Computed values

compound	symmetry	system	theory	volume [Å³/atom]	experiment
clausthalite (lead selenide)	-	-1.2% uniaxial strain along [111]	GGA-PBEsol	28.3	unstrained PbSe (Fm-3m): volume = 28.45 Å³/atom (120 K, diffraction)
CrWCu2Al2	P4mm	-	MACE-MPA-0 (machine-learned potential)	13.5	-
InB3P3As	Cm	-	GGA-PBEsol	15.2	-
CsHg2InBr4	P1	-	r²SCAN+rVV10	35.8	-
Ca7Bi3O2	Cmmm	-	r²SCAN+rVV10	24.5	-
Na6WO6	R-3	-	r²SCAN	12.8	-
BiSnTe	Imm2	-	r²SCAN	33.9	-
C2N2	Pbca	+1% biaxial strain in the (001) plane	HSE06+D3	17.6	-